{"compound": "monoclinic AgHgSbSe2", "space_group": "P2_1/m, #11", "system": "conduction-band electrons", "method": "r²SCAN + SOC", "remark": "The undoped crystal's own electrons and holes change the coefficient by 10 μV/K or more up to 10¹⁸ per cm³ at 300 K, up to 10¹⁹ at 600 K and up to 10²⁰ at 900 K, and the second set's often at heavier doping and lower temperature too. Those values hang on the gap, and on giving electrons and holes the same relaxation time. r2SCAN usually makes a gap too narrow. HSE06 gives these bands a gap of 0.33 eV", "peak thermoelectric power factor per relaxation time at room temperature [×10¹⁰ W/(m K² s)]": 52, "peak thermoelectric power factor per relaxation time at 600 K [×10¹⁰ W/(m K² s)]": 88, "peak thermoelectric power factor per relaxation time at 900 K [×10¹⁰ W/(m K² s)]": 110}
{"compound": "orthorhombic MgZnRhO4", "space_group": "Imma, #74", "method": "r²SCAN", "magnesium electric field gradient (Vzz) [×10²¹ V/m²]": 0.76, "EFG asymmetry (Mg)": 0.13, "abs(CQ) for Mg [MHz]": 3.65, "highest-frequency Mg NQR line [MHz]": 1.09, "zinc electric field gradient (Vzz) [×10²¹ V/m²]": -2.93, "EFG asymmetry (Zn)": 0.71}
{"compound": "Sr3Zn3In", "space_group": "C2/m", "method": "r²SCAN", "magnetic polarization J [T]": 0.021, "P(EF) [%]": 2}
{"compound": "Rh5Pt", "space_group": "Amm2", "method": "r²SCAN", "heat of formation [eV per atom]": 0.05}
{"compound": "cubic TaMoNiAl", "space_group": "F-43m, #216", "method": "r²SCAN+rVV10", "computed energy gap [eV]": 0.00}
{"compound": "rhombohedral TiVO3", "space_group": "R3c, #161", "system": "calculated at 300 K", "method": "r²SCAN+U", "single-grain lattice thermal conductivity κl (a axis, 100 nm grain) [W m-1 K-1]": 9.1, "b-axis κph within one 100 nm crystallite [W m-1 K-1]": 9.1, "c-axis κph within one 100 nm crystallite [W m-1 K-1]": 11}
{"compound": "AlAsSe3", "space_group": "C2/m", "method": "HSE", "electronic dielectric constant": 6.15, "refractive index": 2.48, "Δn": 0.565, "reflectivity below the band gap": 0.181, "electronic part of the polarisability (αel) [Å³ per formula unit]": 20.0}
{"compound": "BaCa2Al2Ge2", "space_group": "Immm", "method": "r²SCAN", "hyperbolic window width [eV]": 0.38, "average imaginary part of the interband relative permittivity (800–2500 nm)": 7.6}
{"compound": "monoclinic K2TlInI4", "space_group": "P2/m, #10", "method": "r²SCAN", "crystallographic density Dx [g/cm3]": 4.250, "avg. NN distance rNN [angstrom]": 3.533, "a [angstrom]": 8.641, "b lattice parameter [angstrom]": 4.991, "c lattice constant [angstrom]": 8.691, "β angle of the conventional unit cell [deg]": 109.4}
{"compound": "Zr2NH2", "space_group": "P-3m1", "method": "r²SCAN", "Zr 4d partial density of states at the Fermi level per eV per Zr atom": 0.74, "N 2p partial density of states at the Fermi level per eV per N atom": 0.10, "H 1s partial density of states at the Fermi level per eV per H atom": 0.012}
{"compound": "Cr9Ru4", "space_group": "R-3m", "method": "r²SCAN", "heat of formation [eV per atom]": 0.22}
{"compound": "orthorhombic Au2SnO4", "space_group": "Amm2, #38", "method": "r²SCAN+rVV10", "crystallographic density Dx [g/cm3]": 9.63, "E_compound − E_competing phases [meV per atom]": 59, "E_coh per atom [eV per atom]": 4.07}
{"compound": "cubic ScPdCuSn", "space_group": "F-43m, #216", "method": "r²SCAN", "modulus of rigidity (G) [GPa]": 31.6, "modulus of elasticity [GPa]": 87.5, "Poisson's ratio ν": 0.38, "crystallographic density Dx [g/cm3]": 8.20, "bulk modulus [GPa]": 124, "AU": 6.0}
{"compound": "ZnAlPSe", "space_group": "R3m", "system": "interstitial H, in the growth that favours it most", "method": "r²SCAN with HSE06 band edges", "defect formation energy of the +1 charge state for EF at the valence band edge [eV]": 0.83, "defect formation energy of the -1 charge state for EF at the valence band edge [eV]": 3.78}
{"compound": "monoclinic MnWO4", "space_group": "C2/c, #15", "method": "r²SCAN+U", "largest magnetic moment from the spin density integrated over an atomic sphere [Bohr magnetons]": 4.13, "energy change from the most favourable altermagnetic order to the most favourable competing order [meV per magnetic atom]": -2.2, "experimental value": "MnWO4 (wolframite, monoclinic P2/c): ordered moment = 4.5 μB (for Mn, 9 K, neutron diffraction)"}
{"compound": "CaYRh6B4", "space_group": "Pmmm", "method": "r²SCAN", "bulk modulus [GPa]": 213}
{"compound": "monoclinic La6Sb2As3Se", "space_group": "C2/m, #12", "method": "r²SCAN+rVV10", "mean atoms-in-molecules (AIM) charge on La [e]": 1.63, "mean atoms-in-molecules (AIM) charge on Sb [e]": -1.60, "mean atoms-in-molecules (AIM) charge on As [e]": -1.73, "mean atoms-in-molecules (AIM) charge on Se [e]": -1.40}
{"compound": "tetragonal Ni4Ir2In2C", "space_group": "P4/mmm, #123", "method": "r²SCAN", "remark": "with spin-orbit coupling", "E_compound − E_competing phases [meV per atom]": 39}
{"compound": "orthorhombic MnFeCo2P2", "space_group": "Pmc2_1, #26", "method": "r²SCAN", "mean atoms-in-molecules (AIM) charge on Mn [e]": 0.88, "mean atoms-in-molecules (AIM) charge on Fe [e]": 0.14, "mean atoms-in-molecules (AIM) charge on Co [e]": 0.19, "mean atoms-in-molecules (AIM) charge on P [e]": -0.70}
{"compound": "triclinic C8H11ClCuN2O3S", "space_group": "P-1, #2", "method": "r²SCAN+rVV10", "conduction-band density-of-states effective mass [m_e]": 9.9, "300 K effective density of conduction-band states NC [cm⁻³]": 7.8e+20, "energy separation to the next conduction band of the same spin [eV]": 0.00, "energy distance to the bottom of the conduction band of opposite spin [eV]": 1.59, "effective hole mass for density of states calculations [m_e]": 11, "300 K effective density of valence-band states NV [cm⁻³]": 9.7e+20}
{"compound": "ZrNi4Rh", "space_group": "F-43m", "method": "r²SCAN", "site-averaged Ni spin moment (incl. induced contributions) [Bohr magnetons]": 0.38, "site-averaged Rh spin moment (incl. induced contributions) [Bohr magnetons]": 0.42}
{"compound": "La2CoZnBi", "space_group": "P4/mmm", "method": "HSE", "DOS near EF (about ±0.4 eV) [states/eV per atom]": 0.310}
{"compound": "tetragonal HfTcSn", "space_group": "I4/mmm, #139", "method": "r²SCAN", "spectral position of the reflectivity minimum [nm]": 450, "reflectivity at the dip wavelength [%]": 47}
{"compound": "orthorhombic Ca6PtAu5", "space_group": "Cmmm, #65", "method": "r²SCAN", "colour parameter L*": 78, "CIELAB red-green coordinate a*": -8, "CIE 1976 b* coordinate": 6, "C* (CIELAB color)": 10}
{"compound": "glassy O-Sc (40 at.% Sc, balance O)", "system": "Br_O, average over sites", "method": "HSE", "remark": "this method failed its lab check; a learned potential made the glass", "effective on-site correlation energy U at charge 0 [eV]": 0.40}
{"compound": "coesite (SiO2)", "space_group": "C2/c", "system": "+1% biaxial strain in the (010) plane", "method": "HSE06+BSE", "lowest direct exciton binding energy [eV]": 1.009, "n(589 nm) with excitonic effects": 1.643, "experimental value": "unstrained SiO2 (coesite, C2/c): refractive index = 1.59 (at 589 nm, single listed index); unstrained SiO2 (α-quartz, P3121): exciton binding energy = 0.6 eV (single crystal, approximate, absorption edge minus first exciton peak)"}
{"compound": "α-Cr", "system": "shear strain of +4.5% between the [001] and [110] directions", "method": "r²SCAN", "DOS near EF (about ±0.2 eV) [states/eV per atom]": 0.624, "⟨vF⟩ [10⁵ m/s]": 5.621, "ΔE vs. the undeformed cell [meV per atom]": 6.538}
{"compound": "monoclinic NiPtSe4(100) surface", "space_group": "P2/m, #10", "system": "outermost layer Se, subsurface Se and NiPt", "method": "r²SCAN+rVV10", "work function φ [eV]": 5.22}
{"compound": "MoSi2-type Au2Al", "space_group": "I4/mmm", "method": "r²SCAN", "bulk modulus [GPa]": 150}
{"compound": "sinoite (Si2N2O)", "system": "N_O-N_O complex", "method": "HSE", "pairing energy for Fermi energy at the valence band edge (energy cost of separating the pair) [eV]": 2.13, "pairing energy for Fermi energy at mid-gap (energy cost of separating the pair) [eV]": -0.52, "pairing energy for Fermi energy at the conduction band edge (energy cost of separating the pair) [eV]": -0.52, "pairing energy for neutral pair from neutral constituents (energy cost of separating the pair) [eV]": 0.68}
{"compound": "rhombohedral CsNpBr6", "space_group": "R-3m, #166", "method": "r²SCAN+U", "bromine 4p band centre (filled states only, valence band top at zero) [eV]": -1.46}
{"compound": "hexagonal Ni6Si2B", "space_group": "P-62m, #189", "method": "r²SCAN", "silicon electric field gradient (Vzz) [×10²¹ V/m²]": 3.56, "EFG asymmetry (Si)": 0.00, "boron electric field gradient (Vzz) [×10²¹ V/m²]": -0.22, "EFG asymmetry (B)": 0.00, "abs(CQ) for B [MHz]": 0.218, "highest-frequency B NQR line [MHz]": 0.109}